DFT results

Task: estimate the rigid-ion Morse (force field) result for SnSiO<sub>4</sub> in C2.
Answer: elastic Debye temperature 295.8 K

Q: What does DFT-r2SCAN give for ScMo<sub>2</sub>N<sub>4</sub> in Pnnm?
A: The density is 6.15 g/cm³, the cohesive energy is 5.94 eV/atom and the states at Fermi level is 0.28 per eV per atom.

Q: What does PBE+D3 give for CsO<sub>3</sub>Cl in R3m?
A: The volume is 19.2 Å³/atom.
As measured, it has a volume of 19.67 Å³/atom (298 K, diffraction).

Task: estimate the DFT-r2SCAN result for Li<sub>2</sub>TiVO<sub>4</sub> in P-1.
Answer: energy of formation -2.75 eV/atom

Q: What does r2SCAN+U give for lithium calcium silicate in I-42m?
A: The density is 2.97 g/cm³ and the energy above competing phases is -19 meV/atom.

Q: What does r2SCAN+rVV10 give for Li<sub>2</sub>AuI<sub>3</sub> in P-42<sub>1</sub>m?
A: The energy of formation is -0.90 eV/atom.

Q: What does PBE+D3(BJ) give for a 2D sheet of Sb<sub>4</sub>Se<sub>3</sub>Te<sub>3</sub> in Pm (1 layer)?
A: The cleavage energy is 0.43 J/m2.

Q: What does DFT-HSE06 give for HgSe in Pnma?
A: The calculated least direct gap is 1.97 eV.
Experiment gives HgSe (F-43m) a band gap of 0.0 eV (zero-gap material).

Task: estimate the r2SCAN+U result for Li<sub>2</sub>Lu<sub>2</sub>FeO<sub>5</sub> in C2/m.
Answer: density 7.50 g/cm³ and energy above competing phases 34 meV/atom

Task: estimate the DFT-HSE06 result for BiRhSe in P213.
Answer: calculated band gap 0.72 eV

Task: estimate the DFT-r2SCAN result for SrMg<sub>8</sub>Pt in P4/m.
Answer: calculated band gap 0.00 eV

Task: estimate the DFT-PBE result for lithium hexafluorostannate in Cmce.
Answer: volume 14.8 Å³/atom

Q: What does DFT-r2SCAN give for PbAlB2O5F in Pmn21?
A: The density is 5.13 g/cm³, the energy above competing phases is 45 meV/atom and the cohesive energy is 6.02 eV/atom.

Q: What does HSEsol give for CsBeAuS<sub>2</sub> in Cmme?
A: The calculated band gap is 1.88 eV.

Task: estimate the PBEsol+DMFT at 600 K with a fixed double counting result for Fe3Ir3Ga2 in P-4m2 (double counting: fixed, kelvin: 600).
Answer: magnetic ions' share of the states at the poorer edge of the gap by DMFT, taken as 0 if there is no gap or a wide band sets it 0.0 % and mean lasting moment of the Fe atoms by DMFT 2.5 μB

Task: estimate the DFT-PBEsol result for MgAg<sub>2</sub>In in Fm-3m.
Answer: volume 18.3 Å³/atom

Q: What does DFT-PBEsol give for KAg<sub>3</sub>Cl<sub>4</sub> in Pm-3m?
A: The hole mass (harmonic mean over directions) is 0.765 m_e, the shear modulus (Hill average) is 10.64 GPa, the Young's modulus (Hill average) is 29.47 GPa, the highest zone-centre vibration of the computed cell is 292.6 cm⁻¹, the Poisson's ratio (Hill average) is 0.385 and the longitudinal speed of sound in a polycrystal is 3.468 km/s.

Q: What does DFT-PBEsol give for tetragonal platinum(II) sulfide (-2.25% uniaxial strain along [001], other dimensions held)?
A: The energy relative to the unstrained cell is 10.50 meV/atom and the uniaxial stress, positive in tension is -7.799 GPa.

Task: estimate the PBE+D3(BJ) result for wurtzite AlN in P63mc (-2% biaxial strain in the (0001) plane).
Answer: hole mass (harmonic mean over directions) 0.883 m_e, energy relative to the unstrained cell 12.72 meV/atom and mean in-plane stress, positive in tension -9.986 GPa

Task: estimate the DFT-PBEsol result for ScAgSe2 in P-3m1 (+1.5% biaxial strain in the (0001) plane).
Answer: mean electron mass 0.49 m_e

Q: What does DFT-PBEsol give for In3BN4 in R-3m?
A: The lowest optical phonon at the zone centre (negative if imaginary) is -598.8 cm⁻¹.

Q: What does DFT-r2SCAN give for Rb2CdCl4 in I4/mmm?
A: The electronic permittivity by r2SCAN is 2.67.

Q: What does DFT-PBE give for the (110) face of ordered chalcopyrite zinc tin phosphide (6.0 Å film)?
A: The surface ionization energy is 5.14 eV.
In the lab, ZnSnP2 (I-42d) shows a surface ionisation energy of 5.2 eV.

Task: estimate the DFT-PBEsol result for wurtzite zinc sulphide in P6<sub>3</sub>mc (-1% uniaxial strain along [0001]).
Answer: volume 19.2 Å³/atom
As measured, unstrained ZnS (P63mc) has a volume of 19.81 Å³/atom (diffraction).